Compound, Symmetry, Case, Functional, Remark, Result, experiment
TiReGe, No. 129, -, r²SCAN, -, magnetic moment 0.0 μB/atom, -
cubic Laves phase NbBe2, -, -, r²SCAN, -, formation energy -0.2 eV/atom, formation enthalpy = -61.09 kJ/mol (298.15 K)
BaTl3Ge, I4mm, "wavelength: 532, thickness: 10", "PBEsol, from the optical spectrum", -, plasma energy of the free electrons 4.01 eV, -
K2PdO3, No. 12, -, PBE, -, density 4.41 g/cm³; energy above competing phases 114 meV/atom; cohesive energy 3.35 eV/atom, "K2PdO3 (orthorhombic): density = 3.6 g/cm³ (single crystal, X-ray density, X-ray diffraction)"
Al3P2Sb, No. 119, "(001) biaxial strain, ε = +0.8%", HSE06@PBE, -, calculated smallest direct gap 1.840 eV, -
PbBiO2Br, Cmcm, -, HSE06, -, calculated least direct gap 3.06 eV, "PbBiO2Br (alloy, I4/mmm): band gap = 2.3 eV (absorption edge in diffuse reflectance at ambient pressure)"
Hf3Ti3Cr2N8, No. 71, -, PBEsol, -, volume 10 Å³/atom, -
CaSn2Se3, No. 164, -, r²SCAN+rVV10, -, density 5.29 g/cm³; cohesive energy 3.90 eV/atom, -
MoRu2Al, No. 225, -, PBEsol, -, volume 14 Å³/atom, -
KLiS2O7, C2, -, r²SCAN, -, formation energy -1.8 eV/atom, -
W2AgPt, Pmm2, -, r²SCAN, without LO-TO splitting, highest zone-center phonon 207 cm-1, -
ω-Ti, -, 6 GPa, PBEsol, without LO-TO splitting, highest zone-center phonon 234 cm-1, -
ThBeSi3, I4mm, -, r²SCAN, -, formation energy -0.2 eV/atom, -
Sc6ZnGa, No. 123, -, r²SCAN, -, density 3.82 g/cm³; cohesive energy 3.80 eV/atom, -
RbLiF2, No. 227, -, PBE, -, volume 18 Å³/atom, RbLiF2 (C2/c): volume = 15.92 Å³/atom (diffraction)
Ac3Mg3Ni2Ag, No. 189, -, r²SCAN, -, density 7.11 g/cm³; cohesive energy 3.30 eV/atom; states at Fermi level 0.646 per eV per atom, -
CsMo2F7, No. 125, -, r²SCAN, -, density 4.38 g/cm³; energy above competing phases 5 meV/atom; cohesive energy 4.53 eV/atom, -
Rb2TiSiO5, No. 12, -, r²SCAN, -, volume 19 Å³/atom, -
La2Ir5B4, No. 69, -, r²SCAN, -, density 13.37 g/cm³; energy above competing phases -15 meV/atom; cohesive energy 7.01 eV/atom; states at Fermi level 0.26 per eV per atom, -
MnFeO2(OH)2, No. 9, -, r²SCAN+U, -, density 4.36 g/cm³; energy above competing phases 20 meV/atom, -
Ba2Cr(BO3)2, No. 12, -, r²SCAN+U, -, largest atomic moment 3.03 μB; magnetisation 0.00 T; lead of parallel spins over the best other order -3 meV per magnetic atom, -
"GaSe:Zn ([Zn] = 10^18 cm⁻³, growth temperature 600 °C, anion share 1)", -, -, VASP (PBEsol), -, log10 of the holes per cm³ 17.70; log10 of the compensating charge per cm³ 14.96; log10 of the solubility per cm³ 17.58; supersaturation 0.0956 eV, -
IrTeCl, No. 164, -, r²SCAN+rVV10, -, density 8.34 g/cm³; energy above competing phases 64 meV/atom; cohesive energy 4.25 eV/atom, -
alpha-Zr2N2S, -, "(0001) biaxial strain, ε = -1%", WC, -, electron effective mass 0.41 m_e, -
wurtzite BP, -, 4 GPa, PET-OMAD-S (machine-learned potential), -, bulk modulus 180 GPa, "BP (cubic zinc-blende, F-43m) at ambient pressure: bulk modulus = 179 GPa (single crystal, 300 K, single-crystal synchrotron XRD in diamond anvil cell)"
CaPb2P2, No. 164, constrained to the CaCd2P2 lattice, PBE, -, calculated band gap 0.0 eV, -
CdZn(SeCN)4, No. 82, -, HSE06, -, calculated least direct gap 4.45 eV, -
Li4CaSn4Te7, No. 11, -, r²SCAN, -, volume 29 Å³/atom, -
LaFe2Co3, No. 191, -, PBE, -, density 7.92 g/cm³; energy above competing phases 33 meV/atom; cohesive energy 4.90 eV/atom; states at Fermi level 0.69 per eV per atom, -
GaBAs2, R3m, -2.25% biaxial strain in the (0001) plane, PBEsol, -, "elastic constant C44 51.99 GPa; energy relative to the unstrained cell 12.99 meV/atom; mean in-plane stress, positive in tension -4.795 GPa; Poisson's ratio (Hill average) 0.257; longitudinal speed of sound in a polycrystal 5.808 km/s; transverse speed of sound in a polycrystal 3.323 km/s", -
LuSc3N4, R-3m, -, r²SCAN, -, density 6.41 g/cm³; energy above competing phases 17 meV/atom; cohesive energy 6.58 eV/atom, -
Cu3Al, No. 59, -, PBEsol, -, formation energy -0.2 eV/atom, Cu3Al (phase not stated): formation enthalpy = -16.8 kcal/mol (298 K)